Hg2Cd2TeSe3 (C2, #5) was studied in r²SCAN+rVV10, where its rigidity modulus equals 13 GPa and its elastic modulus (E) equals 37 GPa.
Within DFT (r2SCAN), LiBa2ReN4 (P2_1/m, #11) is found to have a rigidity modulus of 31.2 GPa, an elastic modulus (E) of 80.7 GPa, a Poisson's ratio σ of 0.30, a density ρ of 6.29 g/cm^3, an inverse volume compressibility of 63.0 GPa and an elastic anisotropy index Aᵁ of 0.98.
Ti5CN4 (R-3m, #166) was studied in DFT (r2SCAN), where its rigidity modulus equals 205 GPa and its elastic modulus (E) equals 498 GPa. Measurements on Ti5CN4 (alloy, Fm-3m) find a Young's modulus of 451 GPa (298 K, sound velocity).
Fe3Rh2Pt (P4/mmm) was studied in DFT (r2SCAN), where its rigidity modulus equals 92.1 GPa, its elastic modulus (E) equals 242 GPa, its Poisson's ratio σ equals 0.31, its density ρ equals 11.7 g/cm^3, its inverse volume compressibility equals 213 GPa and its elastic anisotropy index Aᵁ equals 1.5.
Within DFT (r2SCAN), MnPd7 (Fm-3m, #225) is found to have a rigidity modulus of 58 GPa and an elastic modulus (E) of 157 GPa.
Within r²SCAN+U, CoTi(SO4)3 (Cc, #9) is found to have a rigidity modulus of 32.3 GPa, an elastic modulus (E) of 83.4 GPa, a Poisson's ratio σ of 0.29, a density ρ of 2.83 g/cm^3, an inverse volume compressibility of 56.2 GPa and an elastic anisotropy index Aᵁ of 3.1.
Within DFT (r2SCAN), Cs2NaAu3(CN)6 (P6_3/mmc, #194) is found to have a rigidity modulus of 5.3 GPa, an elastic modulus (E) of 14.4 GPa, a Poisson's ratio σ of 0.35, a density ρ of 4.44 g/cm^3, an inverse volume compressibility of 13.5 GPa and an elastic anisotropy index Aᵁ of 8.0.
Within DFT (r2SCAN), Ru7IrO16 (Immm) is found to have a rigidity modulus of 108 GPa and an elastic modulus (E) of 286 GPa.
Within DFT (r2SCAN), Ag25Bi3O18 (P-3, #147) is found to have a rigidity modulus of 12.8 GPa, an elastic modulus (E) of 36.6 GPa, a Poisson's ratio σ of 0.43, a density ρ of 8.21 g/cm^3, an inverse volume compressibility of 84.0 GPa and an elastic anisotropy index Aᵁ of 0.63.
CsEuS2 (R-3m) was studied in r²SCAN+rVV10, where its rigidity modulus equals 21.8 GPa, its elastic modulus (E) equals 55.3 GPa, its Poisson's ratio σ equals 0.27, its density ρ equals 4.78 g/cm^3, its inverse volume compressibility equals 39.8 GPa and its elastic anisotropy index Aᵁ equals 0.74.
Within DFT (r2SCAN), MgZn2-type DyRe2 is found to have a rigidity modulus of 52.2 GPa, an elastic modulus (E) of 145 GPa, a Poisson's ratio σ of 0.39, a density ρ of 16 g/cm^3, an inverse volume compressibility of 217 GPa and an elastic anisotropy index Aᵁ of 0.55.
ScCo3B2 (P6/mmm) was studied in DFT (r2SCAN), where its rigidity modulus equals 144 GPa, its elastic modulus (E) equals 356 GPa, its Poisson's ratio σ equals 0.24, its density ρ equals 6.67 g/cm^3, its inverse volume compressibility equals 226 GPa and its elastic anisotropy index Aᵁ equals 0.14.
Na3U2TiN6 (C2/m) was studied in DFT (r2SCAN), where its rigidity modulus equals 49.9 GPa, its elastic modulus (E) equals 130 GPa, its Poisson's ratio σ equals 0.31, its density ρ equals 6.93 g/cm^3, its inverse volume compressibility equals 98.8 GPa and its elastic anisotropy index Aᵁ equals 2.0.
Within DFT (r2SCAN), Na3SrNb4O12 (Im-3, #204) is found to have a rigidity modulus of 103 GPa and an elastic modulus (E) of 250 GPa.
CaAl2Si3O10·2H2O (Cc, #9) was studied in DFT (r2SCAN), where its rigidity modulus equals 31.5 GPa, its elastic modulus (E) equals 79.4 GPa, its Poisson's ratio σ equals 0.26, its density ρ equals 2.24 g/cm^3, its inverse volume compressibility equals 53.9 GPa and its elastic anisotropy index Aᵁ equals 0.58.
Within DFT (r2SCAN), Sc2Fe2C3 (C2/m) is found to have a rigidity modulus of 95.1 GPa, an elastic modulus (E) of 235 GPa, a Poisson's ratio σ of 0.24, a density ρ of 4.91 g/cm^3, an inverse volume compressibility of 149 GPa and an elastic anisotropy index Aᵁ of 0.88.
Within DFT (r2SCAN), Ni3Si4 (R-3m, #166) is found to have a rigidity modulus of 68.8 GPa, an elastic modulus (E) of 183 GPa, a Poisson's ratio σ of 0.33, a density ρ of 5.36 g/cm^3, an inverse volume compressibility of 175 GPa and an elastic anisotropy index Aᵁ of 1.9.
SrAg10Al2 (Immm, #71) was studied in DFT (r2SCAN), where its rigidity modulus equals 21 GPa and its elastic modulus (E) equals 57 GPa.
NiCu7 (Fm-3m, #225) was studied in DFT (r2SCAN), where its rigidity modulus equals 63 GPa and its elastic modulus (E) equals 168 GPa.
Mg2PdAl6 (P-3m1, #164) was studied in DFT (r2SCAN), where its rigidity modulus equals 21.2 GPa, its elastic modulus (E) equals 58.7 GPa, its Poisson's ratio σ equals 0.38, its density ρ equals 3.28 g/cm^3, its inverse volume compressibility equals 82.1 GPa and its elastic anisotropy index Aᵁ equals 3.6.
MnCu3 (Pm-3m, #221) was studied in DFT (r2SCAN), where its rigidity modulus equals 53 GPa and its elastic modulus (E) equals 142 GPa.
LiMnCl3 (R-3, #148) was studied in r²SCAN+U+rVV10, where its rigidity modulus equals 17 GPa and its elastic modulus (E) equals 43 GPa.
HfTaFe2 (Fm-3m, #225) was studied in DFT (r2SCAN), where its rigidity modulus equals 74.5 GPa, its elastic modulus (E) equals 197 GPa, its Poisson's ratio σ equals 0.32, its density ρ equals 13.1 g/cm^3, its inverse volume compressibility equals 185 GPa and its elastic anisotropy index Aᵁ equals 0.44.
Within r²SCAN+U, Co2FeO4 (Imma, #74) is found to have a rigidity modulus of 75 GPa and an elastic modulus (E) of 197 GPa.